First-principles data

Calculations on AuSn2 (Pbca) with r2SCAN meta-GGA yield a formation energy of -0.09 eV per atom. Measurements on it find a formation enthalpy of -42.5 kJ/mol (by solution calorimetry).
With r2SCAN meta-GGA, we obtain for Pt₅RhY₈ (I4̄) a formation energy of -1.10 eV per atom.
Calculations on Ga₃Ir₂Sc (Cmcm) with r2SCAN meta-GGA yield a formation energy of -0.64 eV per atom.
With DFT (PBEsol), we obtain for Zn₂Al₄Ca₃ (P6̄2m) a formation energy of -0.26 eV per atom.
Calculations on Be2InSi2N5 (P21) with r2SCAN meta-GGA yield a formation energy of -1.07 eV per atom.
Calculations on SnZn₃Pt₄La₂ (P4̄m2) with r2SCAN meta-GGA yield a formation energy of -0.89 eV per atom.
With r2SCAN meta-GGA, we obtain for Ba2AlSi (Amm2) a formation energy of -0.39 eV per atom.
Calculations on ScTl₂RbBr₆ (R3̄) with r²SCAN+rVV10 yield a formation energy of -1.55 eV per atom.